First-principles data

Compound; Symmetry; Case; experiment; Method; Volume [Å³/atom]
2H-stannic sulfide; -; at 4.5 GPa; -; PBE+D3(BJ); 20.3
ZrTiHf2N4; I-4m2; -; -; PET-MAD-S 1.6 (machine-learned potential); 11.3
Sr4MoFe3O12; P4/mmm; uniaxially strained by +3% along [100]; -; DFT (PBEsol); 11.6
Ac2GeTe7; Cmm2; -; -; r2SCAN+D4; 33.5
CuIrF6; P-1; -; -; r2SCAN meta-GGA; 12.2
Ta5Zn18; P4/mmm; NM calculation; -; r2SCAN meta-GGA; 15.0
FrCsPdBr4; Aea2; -; -; r2SCAN+rVV10; 36.4
CdHgAsI; R3m; -; -; DFT-LDA; 31.8
GdAgTiO4; Pnma; -; -; r2SCAN+U; 15.1
palladium monosulfide; P42/mmc; -; PdS (P42/m): volume 17.08 Å³/atom (diffraction); PET-MAD-S 1.6 (machine-learned potential); 18.8
Nb2CuC; P63/mmc; -; -; DFT (PBEsol); 13.7
SmZn; Pm-3m; -; volume 23.76 Å³/atom (diffraction); DFT (PBE); 24.1
ZrWN; P4/nmm; -; -; PET-MAD-S 1.6 (machine-learned potential); 14.2
ThBi4Te; P4/nmm; -; -; vdW-DF-cx; 31.9
germanium(II) fluoride; P212121; -; volume 16.73 Å³/atom (diffraction); HSE06 hybrid DFT; 18.8
Sr2La2Sb3; I-4; -; -; r2SCAN meta-GGA; 34.3
GaAlN2; P4/mmm; at 5 GPa; -; DFT (PBEsol); 8.7
KOsO3N; Cc; -; -; r2SCAN meta-GGA; 17.4
Ag2Cu7O8; Pmmm; -; -; r2SCAN meta-GGA; 11.4
wurtzite magnesium telluride; -; -; volume 33.00 Å³/atom (diffraction); revPBE+D3(BJ); 32.3
disilver selenide; P212121; -; volume 19.86 Å³/atom (290 K, diffraction); r2SCAN+rVV10; 19.6
TaMoBe4; P-3m1; -; -; r2SCAN meta-GGA; 10.9
chromic chloride; P63/mcm; -; CrCl3 (P3212): volume 22.60 Å³/atom (diffraction); r2SCAN meta-GGA; 25.4
K2AgF6; I4/mmm; -; -; r2SCANh; 15.7
Er4Hf3O12; P-1; -; -; r2SCAN meta-GGA; 12.8
K2RhP2; Cmcm; no spin; -; r2SCAN+rVV10; 26.1
LaRuSi3; I4mm; -; -; DFT (PBEsol); 17.7
CsCl2; I4/mmm; -; -; r2SCAN+rVV10; 37.1
antiperovskite Sc3BIn; Pm-3m; -; volume 18.96 Å³/atom (diffraction); DFT-LDA; 19.2
w-aluminium nitride; -; under biaxial strain of -0.75% in the (0001) plane; unstrained AlN (P63mc): volume 10.43 Å³/atom (diffraction); MEAM (force field); 10.4
NaLaMgWO6; R3; -; NaLaMgWO6 (C2/m): volume 12.05 Å³/atom (diffraction); r2SCAN meta-GGA; 12.0
disodium sulfate; C2; -; Na2SO4 (Cmcm): volume 12.57 Å³/atom (diffraction); r2SCAN meta-GGA; 14.0